DFT results

NbMoAl<sub>6</sub> (space group P4/mmm, No. 123); r²SCAN; unscreened intraband plasma energy: 1.70 eV; energy of the lowest-lying plasmon: 18.22 eV; solar absorptance α<sub>s</sub> (opaque): 50 %; luminous transmittance T<sub>lum</sub> for a 10 nm thin film: 17 %; mean imaginary dielectric constant ε₂ due to interband transitions at wavelengths of 800 to 2500 nm: 16
Ca<sub>2</sub>Sb<sub>2</sub>O<sub>2</sub>Se<sub>3</sub> (space group C2/m, No. 12); r²SCAN; density-of-states mass of conduction electrons: 0.76 m₀; conduction band effective density of states N<sub>c</sub> at 300 K: 1.7e+19 cm⁻³; energy of the next conduction band above the lowest one: 1.32 eV; hole effective mass m<sub>p</sub>*: 0.27 m₀; m*<sub>DOS</sub>,h: 0.40 m₀; hole effective density of states (Nv) at 300 K: 6.3e+18 cm⁻³
CsPt<sub>2</sub>Te<sub>3</sub> (space group R-3m, No. 166); r2SCAN+rVV10; rigidity modulus: 15.1 GPa; Young's modulus of elasticity: 38.2 GPa; Poisson coefficient: 0.27; density: 7.72 g/cm^3; hydrostatic bulk modulus: 22.5 GPa; universal elastic anisotropy (A<sub>U</sub>): 1.8
BaHfAs2O8 (space group C2/m); CAM-B3LYP; calculated E<sub>gap</sub>: 9.20 eV
C<sub>18</sub>H<sub>36</sub>La<sub>2</sub>O<sub>18</sub>S<sub>6</sub> (space group P-1, No. 2); r2SCAN+rVV10; electron effective mass m*: 27.00 m₀
red lead (Pb<sub>3</sub>O<sub>4</sub>) (space group Pbam, No. 55), uniaxial strain ε = +0.5% along [100]; HSEsol+SOC; calculated direct band gap: 2.545 eV; harmonic mean of the directional hole effective masses: 0.687 m₀
Ba<sub>2</sub>Ag<sub>2</sub>AsSb (space group P-6m2, No. 187), (11-20) face, d<sub>slab</sub> = 9.4 Å; HSE; calculated direct band gap: 1.028 eV
Ta4Fe4Si7 (space group I4/mmm); r²SCAN; C<sub>11</sub>: 385 GPa; C<sub>12</sub>: 118 GPa; C<sub>13</sub>: 107 GPa; C<sub>33</sub>: 442 GPa; C<sub>44</sub>: 118 GPa; C<sub>66</sub>: 132 GPa
Na<sub>2</sub>CeCrSe<sub>4</sub> (space group P2/m, No. 10); r²SCAN; heat of formation: -1.45 eV per atom
MnInCr<sub>4</sub>S<sub>8</sub> (space group F-43m, No. 216); r²SCAN; calculated E<sub>gap</sub>: 0.00 eV
V<sub>2</sub>Ru<sub>2</sub>CoNiPt<sub>2</sub> (space group Pmmm, No. 47), superlattice, 1/1 stacking; MACE-MPA-0 (machine-learned potential); mean atomic volume: 13.3 Å³/atom
Bi2Pd (space group I4/mmm); MACE-MPA-0 (machine-learned potential); lowest ω<sub>opt</sub>(Γ) (< 0 if imaginary): 36.92 1/cm
CsRbGeSeS<sub>2</sub> (space group C2/m, No. 12); r2SCAN+rVV10; closest Ge–S contact distance: 2.15 Å; closest Ge–Se contact distance: 2.30 Å; closest Rb–S contact distance: 3.33 Å; closest Cs–S contact distance: 3.49 Å
ZnMoO4 (space group P2/c), electrons; r2SCAN + SOC; thermoelectric power at 300 K and a carrier density of 1e+18 cm⁻³: -530 μV K⁻¹; thermoelectric power at 300 K and a carrier density of 1e+19 cm⁻³: -334 μV K⁻¹; thermoelectric power at 300 K and a carrier density of 1e+20 cm⁻³: -154 μV K⁻¹; thermoelectric power at 300 K and a carrier density of 1e+21 cm⁻³: -50 μV K⁻¹
IrPdZnIn (space group Pmmm); r²SCAN; L*: 78; CIELAB red-green coordinate a*: 0.00; CIE b*: 5; C* value in CIELAB color space: 5
In<sub>3</sub>P<sub>2</sub>As (space group Imm2, No. 44); GGA-PBEsol (remark: doubtful: the gap is so narrow that the bands may be inverted); electron effective mass m*: 0.02 m₀
YHfGe (space group I4/mmm, No. 139); r²SCAN; Y-site μ<sub>spin</sub> magnitude (incl. SOC): 0.24 μ_B; Hf-site μ<sub>spin</sub> magnitude (incl. SOC): 0.34 μ_B; total m<sub>s</sub> (with SOC): 1.17 μB per formula unit
RbLaZnBr<sub>6</sub> (space group P-31c, No. 163); r2SCAN+rVV10; effective mass of electrons in the (001) plane: 1.1 m₀; electron effective mass along c: 28 m₀
La3P2Se (space group Immm); r2SCAN+rVV10; La 5d PDOS at E<sub>F</sub> (states/eV/La atom): 0.45; La 4f PDOS at E<sub>F</sub> (states/eV/La atom): 0.067; P 3p PDOS at E<sub>F</sub> (states/eV/P atom): 0.068; Se 4p PDOS at E<sub>F</sub> (states/eV/Se atom): 0.045
Ta<sub>4</sub>Nb<sub>5</sub>W (space group P4/mmm, No. 123); r²SCAN; total DOS at the Fermi energy calculated with SOC: 1.24 per eV per atom; cohesive energy with SOC: 6.94 eV per atom
indium(III) telluride (In<sub>2</sub>Te<sub>3</sub>) (space group P3m1, No. 156); HSE06+D3(BJ) (remark: doubtful: it includes the strain energy of another functional's geometry); energy relative to the F-43m phase: 229.5 meV atom⁻¹
trigonal antimony triiodide; r2SCAN+rVV10; heat of formation: -0.37 eV per atom; vs expt.: formation enthalpy -100.4 kJ/mol (298 K)
HfZr<sub>2</sub>TiO<sub>8</sub> (space group P-42m, No. 111), (100) plane strained biaxially by -1%; optPBE-vdW; mean atomic volume: 11.0 Å³/atom
Ba<sub>2</sub>MgSnSe<sub>5</sub> (space group Cmc2<sub>1</sub>, No. 36); r2SCAN+rVV10 shifted to the HSE06 gap; calculated energy difference ΔE (absorption onset minus band gap): 0.09 eV; optical absorption edge at 10 μm⁻¹ (direct transitions only): 2.48 eV; absorption coefficient at 589 nm from direct transitions: 5.2 per μm; ideal solar cell efficiency for a 0.5 μm thick absorber with direct absorption only: 21.6 %
Ba<sub>3</sub>PtSe<sub>2</sub> (space group Immm, No. 71); r2SCAN + SOC; hole-band spin splitting: 0.00 meV; valence-band spin-splitting coefficient α: 0.00 eV Å; conduction-band spin splitting Δ<sub>c</sub>: 0.00 meV; spin-splitting coefficient α<sub>CB</sub>: 0.00 eV Å
Y<sub>3</sub>AlN (space group Pm-3m, No. 221), (110) face, terminated by half a layer of Y over YAlN; r²SCAN; surface energy per unit area: 1.47 J m⁻²
orthorhombic LuAP, negative charge carriers (e⁻); HSE06 + SOC; largest ratio of power factor to scattering time at 300 K with a thermopower of at least 100 μV/K in magnitude: 2.7 ×10¹⁰ W/(m K² s)
Ag<sub>5</sub>In<sub>2</sub>Ga<sub>4</sub> (space group C2/m, No. 12); r²SCAN; L*: 90; CIELAB red-green coordinate a*: 0.00; CIE b*: 1; C* value in CIELAB color space: 1
Ti<sub>2</sub>ZrMoC<sub>4</sub> (space group C2/m, No. 12); r²SCAN; ⟨d⟩ from the Zr site to its 6 NNs: 2.270 Å
Heusler TaCo<sub>2</sub>Al; optB86b-vdW; D(E) averaged from about 0.4 eV below to about 0.4 eV above E<sub>F</sub>: 0.588 states/eV per atom; max. atomic spin moment m<sub>s</sub>: 0.934 μ_B; vs expt.: ordered moment 0.75 μB (for Co)
CuMg<sub>30</sub>MnO<sub>32</sub> (space group P4/mmm, No. 123); r2SCAN+U (remark: the magnetic order is undecided); net magnetization: 0.06 μB per atom
UTi<sub>2</sub> (space group Fd-3m, No. 227); GGA-PBEsol; D(E) averaged from about 0.2 eV below to about 0.2 eV above E<sub>F</sub>: 2.136 states/eV per atom; Hill-averaged shear modulus G<sub>H</sub>: 35.28 GPa; Hill-averaged Young's modulus: 95.70 GPa; Poisson's ratio (Voigt–Reuss–Hill average): 0.356; isotropic aggregate V<sub>P</sub>: 3.897 km/s; polycrystalline transverse sound velocity: 1.842 km/s